DFT results

crystal & space group & case & theory & remark & result & lab value \\
\hline
6R-TaSe$_2$ & - & Ba-for-Ta substitution (site 2 of 2), 1-in-8 replacement & HSE06+D3(BJ) & - & density of electronic states g(E) within roughly 0.4 eV on either side of the Fermi level 0.329 states/eV per atom & - \\
tetragonal TmPO$_4$(310) surface & I4$_1$/amd & - & r2SCAN+rVV10 & - & surface formation energy 1.22 J/m^2 & - \\
cubic Cu$_6$TaNbSe$_8$ & F$\bar{4}$3m & N-for-Se substitution, 16e site at (0.12, 0.12, 0.12), most favorable growth conditions for the defect & r2SCAN with HSE06 band edges & further charges may be stable & energy of defect formation with the Fermi level at the gap centre 2.18 eV & - \\
cubic Ca$_6$HfS$_8$ & Fm$\bar{3}$m & 600 K & DFT-r2SCAN & - & lattice thermal conductivity 2.8 W m-1 K-1; isotope-pure lattice thermal conductivity (LTC) 2.8 W m-1 K-1; lattice thermal conductivity at a grain size of 100 nm 2.1 W m-1 K-1; thermal diffusivity of the lattice 1.6 mm²/s; C$_V$/V 1.69 MJ/(m³ K); specific-heat-weighted anharmonic phonon linewidth in percent of frequency 2.4 & - \\
monoclinic ZnCr$_2$O$_7$ & P2$_1$ & - & DFT-r2SCAN & - & CBM effective mass 6.20 m0 & - \\
tetragonal BeAl$_2$SiN$_4$ & I$\bar{4}$2m & - & DFT-HSE06 & - & electronic dielectric constant 4.21; real part of the refractive index 2.05; linear birefringence 0.000; normal-incidence reflectance below the band gap 0.119; electronic polarizability α$_e$ 9.29 Å³ per formula unit & - \\
CaAu2In & P63/mmc & - & DFT-r2SCAN & metallic, and in good metals electrons carry most of the heat & ratio of bulk to shear moduli (K/G) 2.55; compressional wave velocity 3.38 km s⁻¹; transverse elastic wave velocity v$_t$ 1.72 km s⁻¹; v$_m$ 1.92 km s⁻¹; characteristic Debye temperature Θ 204 K; amorphous limit of the lattice thermal conductivity 0.48 W m-1 K-1 & - \\
triclinic C$_9$H$_{13}$NO$_5$ & P$\bar{1}$ & - & r2SCAN+rVV10 & - & n(N 2p) per atom summed over filled states 2.5; nitrogen 2p band centre (filled states only, valence band top at zero) -5.31 eV & - \\
Br$_4$CdCsRb & No. 11 & - & r2SCAN+rVV10 & - & ΔE$_f$ -1.61 eV atom⁻¹ & - \\
Sc4AlSeS2 & P2/m & - & SevenNet-l3i5 (machine-learned potential) & - & average volume per atom 19.7 Å³/atom & - \\
orthorhombic Ca$_2$Zn$_2$Sn$_3$ & Cmcm & - & DFT-r2SCAN & - & Bader volume averaged over Ca sites 15.6 Å^3; Bader volume averaged over Zn sites 19.0 Å^3; Bader volume averaged over Sn sites 35.0 Å^3 & - \\
triclinic Cs$_4$NiP$_2$S$_8$ & P$\bar{1}$ & - & r2SCAN+rVV10 shifted to the HSE06 gap & - & n$_∞$ 1.96; electronic dielectric constant 3.84; n(589 nm) 2.01; birefringence in the long-wavelength limit 0.157; birefringence value (Δn) at λ = 589 nm 0.183; Abbe value 24 & - \\
CaAg2GeSe4 & I222 & - & r2SCAN+rVV10 & - & principal component of the electric field gradient at the germanium site 0.96 ×10²¹ V/m²; Ge-site field-gradient asymmetry parameter 0.33; magnitude of C$_Q$(Ge) 4.53 MHz; highest zero-field quadrupole resonance frequency of the Ge nuclei 0.748 MHz; principal component of the electric field gradient at the selenium site 28.9 ×10²¹ V/m²; Se-site field-gradient asymmetry parameter 0.50 & - \\
orthorhombic Sr$_3$In$_2$P$_4$ & Pnnm & vanadium-for-In substitution, at the allowed chemical potentials that minimize its formation energy & r2SCAN+rVV10 with HSE06 band edges & - & energy of defect formation with the Fermi level at the gap centre 1.06 eV & - \\
tetragonal SrCu$_4$In$_2$ & I4/mcm & - & DFT-r2SCAN & - & magnitude of C$_Q$(Cu) 14.8 MHz; highest zero-field quadrupole resonance frequency of the Cu nuclei 7.54 MHz; principal component of the electric field gradient at the indium site 9.14 ×10²¹ V/m²; In-site field-gradient asymmetry parameter 0.15; magnitude of C$_Q$(In) 171 MHz; highest zero-field quadrupole resonance frequency of the In nuclei 28.4 MHz & - \\
rhombohedral CoSc$_7$I$_{12}$ & R$\bar{3}$ & - & r2SCAN+rVV10 & - & principal component of the electric field gradient at the cobalt site -1.12 ×10²¹ V/m²; Co-site field-gradient asymmetry parameter 0.00; magnitude of C$_Q$(Co) 11.4 MHz; highest zero-field quadrupole resonance frequency of the Co nuclei 2.44 MHz & - \\
orthorhombic La$_3$GaO$_6$ & Cmc2$_1$ & Mg-for-Ga substitution, at the allowed chemical potentials that minimize its formation energy & r2SCAN with HSE06 band edges & - & formation energy (charge +1, Fermi level at VBM) 2.11 eV; formation energy (charge 0, Fermi level at VBM) 1.59 eV; formation energy (charge -1, Fermi level at VBM) 2.59 eV & - \\
tetragonal Rh$_2$MnGa & P4/mmm & - & DFT-r2SCAN & - & D(E$_F$) 0.38 per eV per atom & - \\
alpha-V$_2$O$_5$ & Pmmn & under +0.75% shear between [010] and [001] & DFT-HSE06 & doubtful: it relaxed to a cell whose proportions differ from the given one's by over 8% & calculated energy band gap 3.65 eV & unstrained V2O5 (Pmmn): band gap = 2.35 eV \\
triclinic BaCaCo$_2$F$_8$ & P$\bar{1}$ & - & r2SCAN+U & - & Ba RMS displacement per axis at 0 K 0.041 Å; Ca RMS displacement per axis at 0 K 0.049 Å; Co RMS displacement per axis at 0 K 0.045 Å; F RMS displacement per axis at 0 K 0.067 Å & - \\
MgMnSnO4 & Imma & - & r2SCAN+U & - & phonon cut-off frequency ν$_{max}$ 673 cm-1; frequency of the uppermost LO branch as q → 0 673 cm-1; average phonon wavenumber 352 cm-1; Debye temperature from the first moment of the phonon density of states 676 K; maximum phonon gap width Δω$_{max}$ 0 cm-1; vibrational zero-point energy 65.5 meV/atom & - \\
monoclinic ScSbSe$_3$ & P2$_1$/m & Se on the Sb site & r2SCAN+rVV10 with HSE06 band edges & - & (0/−) thermodynamic transition level above the valence band edge 0.03 eV; (0/−) thermodynamic transition level below the conduction band edge 1.10 eV; (−/3−) thermodynamic transition level above the valence band edge 0.19 eV; (−/3−) thermodynamic transition level below the conduction band edge 0.94 eV & - \\
trigonal K$_2$Al$_2$Sb$_2$O$_7$ & P$\bar{3}$m1 & - & DFT-HSE06 & - & ΔE$_f$ -2.20 eV atom⁻¹ & - \\
hexagonal TiNbSnC & P6$_3$mc & - & DFT-r2SCAN & - & unscreened Drude plasma frequency ħω_p 4.74 eV; minimum unscreened ħω_p over polarizations 3.08 eV; lowest volume plasmon energy E$_p$ 17.09 eV; solar-weighted absorptance of an optically thick sample 45 %; luminous transmittance of a 10 nm thick film 28 %; hyperbolic bandwidth 0.00 eV & - \\
rhombohedral Hg$_7$S$_2$Se$_2$Te$_3$ & R3m & - & DFT-PBEsol & metallic, and in good metals electrons carry most of the heat; the lattice part leaves out scattering by electrons, so may be too high & lowest zone-centre optic mode frequency (negative when imaginary) 12.03 cm-1; isotropic average of the lattice thermal conductivity tensor at 300 K 0.561 W m-1 K-1; κ$_L$ perpendicular to c at 300 K 0.541 W m-1 K-1; lattice thermal conductivity in the c direction at 300 K 0.601 W m-1 K-1; average lattice thermal conductivity of the isotopically pure crystal at 300 K 0.561 W m-1 K-1 & - \\
cubic BaF$_2$ & - & Y-for-Ba substitution, at the allowed chemical potentials that minimize its formation energy & r2SCAN with HSE06 band edges & - & energy of defect formation with the Fermi level at the gap centre -2.69 eV & - \\
tetragonal CoNi$_2$Ga & P4/mmm & ε_[001] = -2%, uniaxial & MACE-MPA-0 (machine-learned potential) & - & lowest zone-centre optic mode frequency (negative when imaginary) 151.1 cm-1 & - \\
orthorhombic Rb$_2$AgNbS$_4$ & Fddd & - & r2SCAN+rVV10 & - & principal component of the electric field gradient at the niobium site -1.74 ×10²¹ V/m²; Nb-site field-gradient asymmetry parameter 0.40; magnitude of C$_Q$(Nb) 13.5 MHz; highest zero-field quadrupole resonance frequency of the Nb nuclei 2.21 MHz; principal component of the electric field gradient at the sulfur site 4.76 ×10²¹ V/m²; S-site field-gradient asymmetry parameter 0.36 & - \\
BaGa2B2O7 & Cmcm & - & DFT-HSE06 & - & lattice constant a 11.79 Å; lattice constant b 8.701 Å; c-axis lattice parameter 5.841 Å; calculated density 4.548 g cm⁻³; ⟨d$_{NN}$⟩ 1.636 Å & a = 11.743, b = 8.708, c = 5.804 Å (X-ray powder diffraction, on the paper's own axes) \\
PtPd6Ag2 & C2/m & (100) surface, 4.1 Å film & PET-MAD-S 1.6 (machine-learned potential) & - & surface formation energy 1.60 J/m^2 & - \\
amorphous Si:H (46 at.% H, mass density 1.704 g cm⁻³) & - & - & r2SCAN+rVV10 & a learned potential made the glass & κ$_{min}$ (Cahill-Pohl, 300 K) 0.93 W m-1 K-1; Cahill-Pohl minimum thermal conductivity at high temperature 1.0 W m-1 K-1; longitudinal speed of sound 5.38 km s⁻¹; transverse acoustic velocity 3.08 km s⁻¹ & - \\
Sn(101)/Nb$_3$Te(110) & - & - & r2SCAN+rVV10 & - & work of separation (WoS) 3.49 J/m^2; minimum interfacial distance 2.83 Å; contact potential difference 0.612 eV & - \\